First-principles data

| formula | symmetry | system | method | remark | result | measured |
|---|---|---|---|---|---|---|
| MgScPt | P31m | - | HSE | - | density of electronic states g(E) within roughly 0.4 eV on either side of the Fermi level 0.562 states/eV per atom | - |
| CaMnIrSi2 | I-4m2 | - | r²SCAN | - | lightness in the CIE L*a*b* color space 76; a* coordinate in CIELAB color space 0.00; CIELAB b* 9; CIELAB chroma C* 9 | - |
| Ti2FeNi9 | P4/mmm | - | r²SCAN | - | real part of the relative permittivity at 633 nm -5.5; imaginary dielectric function ε_2(633 nm) 41 | - |
| Y10PdAl3 | P63/mmc | - | r²SCAN | - | density of states at the Fermi energy 0.77 per eV per atom | - |
| chalcopyrite BeSiAs2 | - | (0 0 1) slab, half a plane of As termination above BeSi, from the bulk band edges | r²SCAN | - | surface ionization potential (IP) 5.61 eV | - |
| Na5H4F | R-3m | (0001) plane strained biaxially by +0.5% | mBJ | doubtful | harmonic average of the effective mass of holes over crystal directions 4.746 m_e | - |
| WMoPt2 | I4/mmm | - | GGA-PBEsol | - | electrical resistivity at 300 K 25.6 μΩ·cm | - |
| IrGe | P63/mmc | - | optB88-vdW | - | average volume per atom 16.8 Å^3/atom | IrGe (Pnma): volume 15.37 Å³/atom (diffraction) |
| Sr3AlAs3 | Cmce | (1 0 0) slab, 2 Sr termination above 2 As | r2SCAN+rVV10 | - | outward relaxation of surface Sr atoms relative to the slab center -0.09 Å | - |
| SrCa2MgNi | P4/mmm | - | r²SCAN | - | occupation n_3d per Ni atom 9.2; E_F-referenced center of mass of the occupied Ni 3d partial DOS -1.55 eV | - |
| VCuSn4 | P4/mcc | - | r²SCAN | - | ρ × λ (worst axis) 23.8 ×10⁻¹⁶ Ω m² | - |
| ScGaCr2O6 | R3 | - | r2SCAN+U | - | absolute value of the nuclear quadrupole coupling constant of gallium 12.2 MHz; Ga NQR frequency ν_NQR (highest line) 6.08 MHz | - |
| Ba2AlRuO6 | R-3m | - | r²SCAN | - | net magnetic moment μ 0.00 μ_B/atom | - |
| R-3m Ge4As2Te7(0001) on P63/m Ba4Ta2O9(0001) | - | - | r2SCAN+rVV10 with HSE06 band edges | - | band offset VBM(Ge4As2Te7) − VBM(Ba4Ta2O9) 0.54 eV | - |
| CaPdGa3 | I4mm | - | r²SCAN | - | distance between the nearest palladium and gallium atoms 2.47 Å; distance between the nearest calcium and gallium atoms 3.19 Å | - |
| Cs2LiCmAt6 | Fm-3m | - | r2SCAN+rVV10 | - | electric field gradient V_zz at Cs 0.00 ×10²¹ V/m²; electric field gradient V_zz at Li 0.00 ×10²¹ V/m²; electric field gradient V_zz at At 31.6 ×10²¹ V/m²; EFG asymmetry parameter η at the At site 0.00 | - |
| CuAlSSe | I212121 | - | r²SCAN | - | lowest optical phonon frequency at Γ (imaginary shown as negative) 66.45 cm⁻¹; average lattice thermal conductivity at 300 K 5.572 W/mK; isotropic average of the lattice thermal conductivity tensor at 300 K in the absence of isotopic disorder 5.612 W/mK | - |
| Ti7S12 | P-1 | - | r²SCAN | - | avg. Bader vol. (Ti) 9.0 Å³; avg. Bader vol. (S) 24.1 Å³ | - |
| Zr3TiO | Pm-3m | - | HSEsol+SOC | - | lowest optical phonon frequency at Γ (imaginary shown as negative) 169.8 cm⁻¹ | - |
| YTa3O9 | Pnma | - | MACE-MPA-0+D3(BJ) (machine-learned potential) | - | average volume per atom 11.8 Å^3/atom | - |
| Ta2VPd9 | P-3m1 | - | HSE | - | net magnetic moment μ 0.26 μ_B/atom | - |
| Cs2LiAmCl6 | Fm-3m | - | r2SCAN+rVV10 | - | VBM offset between the two spin channels 1.52 eV; conduction band edge splitting ΔE_c between spin channels 2.58 eV | - |
| Pd2Pt2Au3 | C2/m | - | r²SCAN | - | electric field gradient V_zz at Pd -1.81 ×10²¹ V/m²; EFG asymmetry parameter η at the Pd site 0.21; absolute value of the nuclear quadrupole coupling constant of palladium 28.9 MHz; Pd NQR frequency ν_NQR (highest line) 8.60 MHz | - |
| Y3CoSn2 | Pnma | - | r²SCAN | - | distance between the nearest cobalt and tin atoms 2.64 Å; distance between the nearest yttrium and cobalt atoms 2.93 Å | - |
| Ti7Ge | Cm | - | r²SCAN | - | theoretical bandgap 0.00 eV | - |
| Cs4CoO4 | I-42m | - | r2SCAN+U+rVV10 | - | net magnetic moment μ 0.00 μ_B/atom | - |
| tetragonal Ga2AsP(112) [zincblende (110)]/tetragonal Si3Ge(112) [diamond structure (110)] | - | - | HSE | not checked against measurements | band offset VBM(Ga2AsP) − VBM(Si3Ge) -0.33 eV; band offset CBM(Ga2AsP) − CBM(Si3Ge) 0.60 eV | - |
| Ba3Sc2F12 | P4/mbm | - | r²SCAN | - | frequency of the highest polar LO mode 533 cm⁻¹ | - |
| gamma′-Ni4N | - | (001) plane strained biaxially by -2.4% | GGA-PBEsol | - | lowest optical phonon frequency at Γ (imaginary shown as negative) -127.7 cm⁻¹ | - |
| La3MgAlS7 | P63 | vacancy on the Al sublattice (VAl) | r2SCAN with HSE06 band edges | further charges may be stable | unpaired-electron count n_unp at a net charge of +3 0.00; unpaired-electron count n_unp at a net charge of +2 1; unpaired-electron count n_unp at a net charge of +1 0.00; unpaired-electron count n_unp at a net charge of -1 0.00; unpaired-electron count n_unp at a net charge of -3 0.00 | - |
| Ni2Co7 | Immm | (100) plane strained biaxially by +1% | MEAM (force field) | - | average volume per atom 11.2 Å^3/atom | - |
| gamma-MnO2 | C2/m | - | GW (G₀W₀@r2SCAN) | - | theoretical smallest direct band-gap energy E_g,dir 1.77 eV; theoretical band gap in the presence of spin-orbit coupling 1.51 eV; abs(E_VBM↑ − E_VBM↓) 0.42 eV; abs(E_CBM↑ − E_CBM↓) 0.20 eV; quasiparticle residue at the top of the valence band 0.69; Z(CBM) 0.70 | MnO2 (pyrolusite, P42/mnm): band gap 0.25 eV; MnO2 (β, P42/mnm): band gap 0.26 eV |